Calculated properties

- TaHf$_{2}$Mo$_{3}$Al$_{2}$ (space group #5), constrained to the TaNb$_{2}$Mo$_{3}$Al$_{2}$ lattice: N12 calculated energy band gap 0.00 eV
- DySBr (space group Pmmn), electrons: HSE06 thermopower at room temperature for a doping level of 1e+18 cm⁻³ -519 μV K⁻¹, thermopower at room temperature for a doping level of 1e+19 cm⁻³ -329 μV K⁻¹, thermopower at room temperature for a doping level of 1e+20 cm⁻³ -189 μV K⁻¹, thermopower at room temperature for a doping level of 1e+21 cm⁻³ -92 μV K⁻¹
- beta-brass (CuZn) (space group Pm-3m): r2SCAN stiffness matrix element C$_{11}$ 147 GPa, stiffness matrix element C$_{12}$ 130 GPa, stiffness matrix element C$_{44}$ 99.3 GPa; vs experimental value: C11 129.1 GPa (experiment), C12 109.7 GPa (single crystal), C44 82 GPa (B2, single crystal, 298 K)
- AgVBr6 (space group R-3): r2SCAN+rVV10 shifted to the HSE06 gap calculated offset of the absorption onset above the band gap 0.05 eV, direct absorption onset at α = 10 μm⁻¹ 0.97 eV, α$_{dir}$(589 nm) 47 per μm, η$_{max}$ of an ideal 0.5 μm thick solar cell (direct transitions only) 26.9 %